Simulation summary

monoclinic CH4Co2O7P2 in C2/c, #15 by r²SCAN+rVV10 => bulk-to-shear modulus ratio 2.45, longitudinal sound velocity 6.33 km s⁻¹, transverse sound velocity 3.25 km s⁻¹, average elastic wave velocity vm 3.64 km s⁻¹, T_Debye 500 K, κ_min 1.5 W m-1 K-1
hexagonal PScZr in P-62m, #189 by r2SCAN (remark: metallic, and in good metals electrons carry most of the heat) => bulk-to-shear modulus ratio 1.46, longitudinal sound velocity 6.93 km s⁻¹, transverse sound velocity 4.14 km s⁻¹, average elastic wave velocity vm 4.59 km s⁻¹, T_Debye 519 K, κ_min 1.2 W m-1 K-1
triclinic NbH10C4OS2Cl3 in P1, #1 by r²SCAN+rVV10 => bulk-to-shear modulus ratio 1.86, longitudinal sound velocity 3.11 km s⁻¹, transverse sound velocity 1.74 km s⁻¹, average elastic wave velocity vm 1.94 km s⁻¹, T_Debye 245 K, κ_min 0.66 W m-1 K-1
rhombohedral MnSSe in R3m, #160 by r²SCAN+rVV10 => bulk-to-shear modulus ratio 1.75, longitudinal sound velocity 3.71 km s⁻¹, transverse sound velocity 2.11 km s⁻¹, average elastic wave velocity vm 2.35 km s⁻¹, T_Debye 258 K, κ_min 0.60 W m-1 K-1
HgZnSe2 in Cm by r²SCAN+rVV10 => bulk-to-shear modulus ratio 3.04, longitudinal sound velocity 3.53 km s⁻¹, transverse sound velocity 1.69 km s⁻¹, average elastic wave velocity vm 1.90 km s⁻¹, T_Debye 192 K, κ_min 0.44 W m-1 K-1
Ba3BPS7 in Pnma by r²SCAN+rVV10 => bulk-to-shear modulus ratio 2.08, longitudinal sound velocity 4.06 km s⁻¹, transverse sound velocity 2.20 km s⁻¹, average elastic wave velocity vm 2.45 km s⁻¹, T_Debye 248 K, κ_min 0.54 W m-1 K-1
orthorhombic BCsLi2S3 in Pnma, #62 by r2SCAN => bulk-to-shear modulus ratio 1.94, longitudinal sound velocity 3.94 km s⁻¹, transverse sound velocity 2.17 km s⁻¹, average elastic wave velocity vm 2.42 km s⁻¹, T_Debye 253 K, κ_min 0.57 W m-1 K-1
cubic CoSc4Zn in F-43m, #216 by r2SCAN (remark: metallic, and in good metals electrons carry most of the heat) => bulk-to-shear modulus ratio 2.75, longitudinal sound velocity 5.06 km s⁻¹, transverse sound velocity 2.50 km s⁻¹, average elastic wave velocity vm 2.81 km s⁻¹, T_Debye 311 K, κ_min 0.78 W m-1 K-1
orthorhombic Ca2Cu5Ni5 in Pmmm, #47 by r2SCAN (remark: metallic, and in good metals electrons carry most of the heat) => bulk-to-shear modulus ratio 2.03, longitudinal sound velocity 5.47 km s⁻¹, transverse sound velocity 2.98 km s⁻¹, average elastic wave velocity vm 3.33 km s⁻¹, T_Debye 412 K, κ_min 1.1 W m-1 K-1
tetragonal Au4Fe in I4/mmm, #139 by r2SCAN (remark: metallic, and in good metals electrons carry most of the heat) => bulk-to-shear modulus ratio 5.58, longitudinal sound velocity 3.34 km s⁻¹, transverse sound velocity 1.27 km s⁻¹, average elastic wave velocity vm 1.44 km s⁻¹, T_Debye 168 K, κ_min 0.50 W m-1 K-1
Ba3Au2Zn2 in Immm by r2SCAN (remark: metallic, and in good metals electrons carry most of the heat) => bulk-to-shear modulus ratio 3.44, longitudinal sound velocity 2.44 km s⁻¹, transverse sound velocity 1.12 km s⁻¹, average elastic wave velocity vm 1.26 km s⁻¹, T_Debye 118 K, κ_min 0.26 W m-1 K-1
Sc5Ir6In in Immm by r2SCAN (remark: metallic, and in good metals electrons carry most of the heat) => bulk-to-shear modulus ratio 2.14, longitudinal sound velocity 4.90 km s⁻¹, transverse sound velocity 2.63 km s⁻¹, average elastic wave velocity vm 2.94 km s⁻¹, T_Debye 343 K, κ_min 0.87 W m-1 K-1
Rh3Ir4 in I4/mmm by r2SCAN (remark: metallic, and in good metals electrons carry most of the heat) => bulk-to-shear modulus ratio 1.62, longitudinal sound velocity 5.78 km s⁻¹, transverse sound velocity 3.36 km s⁻¹, average elastic wave velocity vm 3.73 km s⁻¹, T_Debye 461 K, κ_min 1.2 W m-1 K-1
tetragonal AgMn3Pd12 in P4/mmm, #123 by r2SCAN (remark: metallic, and in good metals electrons carry most of the heat) => bulk-to-shear modulus ratio 3.04, longitudinal sound velocity 4.65 km s⁻¹, transverse sound velocity 2.22 km s⁻¹, average elastic wave velocity vm 2.50 km s⁻¹, T_Debye 302 K, κ_min 0.83 W m-1 K-1
rhombohedral BaC4Ni3O12 in R32, #155 by r²SCAN+U => bulk-to-shear modulus ratio 2.93, longitudinal sound velocity 6.26 km s⁻¹, transverse sound velocity 3.03 km s⁻¹, average elastic wave velocity vm 3.41 km s⁻¹, T_Debye 461 K, κ_min 1.4 W m-1 K-1
U(C2O4)2·2H2O in C2/c by r²SCAN+rVV10 => bulk-to-shear modulus ratio 2.46, longitudinal sound velocity 4.01 km s⁻¹, transverse sound velocity 2.06 km s⁻¹, average elastic wave velocity vm 2.30 km s⁻¹, T_Debye 312 K, κ_min 0.94 W m-1 K-1
tetragonal MoO6ScSn in P42nm, #102 by r²SCAN+U => bulk-to-shear modulus ratio 2.15, longitudinal sound velocity 7.88 km s⁻¹, transverse sound velocity 4.22 km s⁻¹, average elastic wave velocity vm 4.72 km s⁻¹, T_Debye 617 K, κ_min 1.8 W m-1 K-1
Ba5Ta4O15 in P-3m1 by r2SCAN => bulk-to-shear modulus ratio 1.90, longitudinal sound velocity 5.23 km s⁻¹, transverse sound velocity 2.91 km s⁻¹, average elastic wave velocity vm 3.24 km s⁻¹, T_Debye 397 K, κ_min 1.0 W m-1 K-1
CdS in R3m by r²SCAN+rVV10 => bulk-to-shear modulus ratio 3.96, longitudinal sound velocity 4.19 km s⁻¹, transverse sound velocity 1.82 km s⁻¹, average elastic wave velocity vm 2.06 km s⁻¹, T_Debye 209 K, κ_min 0.51 W m-1 K-1 [measured: CdS (P63mc): longitudinal speed of sound 4.5 km/s (300 K), transverse speed of sound 1.79 km/s; CdS (wurtzite, P63mc): Debye temperature 215 K (calorimetric, low-temperature limit)]
orthorhombic AgTi5 in Cmmm, #65 by r2SCAN (remark: metallic, and in good metals electrons carry most of the heat) => bulk-to-shear modulus ratio 2.48, longitudinal sound velocity 5.62 km s⁻¹, transverse sound velocity 2.88 km s⁻¹, average elastic wave velocity vm 3.22 km s⁻¹, T_Debye 371 K, κ_min 0.94 W m-1 K-1
orthorhombic Cu4ScSi4Y2 in Immm, #71 by r2SCAN (remark: metallic, and in good metals electrons carry most of the heat) => bulk-to-shear modulus ratio 1.38, longitudinal sound velocity 6.47 km s⁻¹, transverse sound velocity 3.92 km s⁻¹, average elastic wave velocity vm 4.33 km s⁻¹, T_Debye 510 K, κ_min 1.2 W m-1 K-1
hexagonal Pt3Y2Zn in P63/mmc, #194 by r2SCAN (remark: metallic, and in good metals electrons carry most of the heat) => bulk-to-shear modulus ratio 2.33, longitudinal sound velocity 4.34 km s⁻¹, transverse sound velocity 2.27 km s⁻¹, average elastic wave velocity vm 2.54 km s⁻¹, T_Debye 286 K, κ_min 0.71 W m-1 K-1
tetragonal Ge3Sr in I4/mmm, #139 by r2SCAN (remark: metallic, and in good metals electrons carry most of the heat) => bulk-to-shear modulus ratio 1.46, longitudinal sound velocity 4.15 km s⁻¹, transverse sound velocity 2.48 km s⁻¹, average elastic wave velocity vm 2.75 km s⁻¹, T_Debye 289 K, κ_min 0.63 W m-1 K-1 [measured: Debye temperature 287 K (polycrystal, calorimetric, normal-state heat capacity)]
tetragonal AlGa2Y2 in P4/mbm, #127 by r2SCAN (remark: metallic, and in good metals electrons carry most of the heat) => bulk-to-shear modulus ratio 1.46, longitudinal sound velocity 5.34 km s⁻¹, transverse sound velocity 3.20 km s⁻¹, average elastic wave velocity vm 3.54 km s⁻¹, T_Debye 377 K, κ_min 0.84 W m-1 K-1
triclinic C12H20N12Na2NiO18 in P-1, #2 by r²SCAN+rVV10 => bulk-to-shear modulus ratio 2.55, longitudinal sound velocity 5.02 km s⁻¹, transverse sound velocity 2.55 km s⁻¹, average elastic wave velocity vm 2.86 km s⁻¹, T_Debye 410 K, κ_min 1.3 W m-1 K-1
monoclinic La2Mo3O12 (lanthanum(III) molybdate) in C2/c, #15 by r2SCAN => bulk-to-shear modulus ratio 2.04, longitudinal sound velocity 4.49 km s⁻¹, transverse sound velocity 2.44 km s⁻¹, average elastic wave velocity vm 2.73 km s⁻¹, T_Debye 328 K, κ_min 0.85 W m-1 K-1
monoclinic NH4Y(SO4)2·H2O in P21/c, #14 by r2SCAN => bulk-to-shear modulus ratio 2.26, longitudinal sound velocity 4.99 km s⁻¹, transverse sound velocity 2.63 km s⁻¹, average elastic wave velocity vm 2.94 km s⁻¹, T_Debye 406 K, κ_min 1.2 W m-1 K-1
La3Sc5O12 in Ia-3d by r2SCAN => bulk-to-shear modulus ratio 2.15, longitudinal sound velocity 6.70 km s⁻¹, transverse sound velocity 3.59 km s⁻¹, average elastic wave velocity vm 4.01 km s⁻¹, T_Debye 492 K, κ_min 1.3 W m-1 K-1
tetragonal Cu2HfIn2Ni2Zr in P-4m2, #115 by r2SCAN (remark: metallic, and in good metals electrons carry most of the heat) => bulk-to-shear modulus ratio 2.46, longitudinal sound velocity 4.77 km s⁻¹, transverse sound velocity 2.45 km s⁻¹, average elastic wave velocity vm 2.74 km s⁻¹, T_Debye 326 K, κ_min 0.86 W m-1 K-1
monoclinic SeSiTe2Y4 in P2/m, #10 by r²SCAN+rVV10 (remark: metallic, and in good metals electrons carry most of the heat) => bulk-to-shear modulus ratio 1.59, longitudinal sound velocity 4.83 km s⁻¹, transverse sound velocity 2.82 km s⁻¹, average elastic wave velocity vm 3.13 km s⁻¹, T_Debye 312 K, κ_min 0.65 W m-1 K-1
Sr3ZnON2 in P4/mmm by r2SCAN => bulk-to-shear modulus ratio 1.79, longitudinal sound velocity 5.34 km s⁻¹, transverse sound velocity 3.02 km s⁻¹, average elastic wave velocity vm 3.36 km s⁻¹, T_Debye 379 K, κ_min 0.91 W m-1 K-1
TiVO4 in Pmn21 by r²SCAN+U => bulk-to-shear modulus ratio 2.80, longitudinal sound velocity 8.02 km s⁻¹, transverse sound velocity 3.94 km s⁻¹, average elastic wave velocity vm 4.43 km s⁻¹, T_Debye 588 K, κ_min 1.8 W m-1 K-1